Measured properties

## Zn3P2O8 (C2/c, Z = 4, diffraction)
Experimental results
cell volume V: 665.4 Å³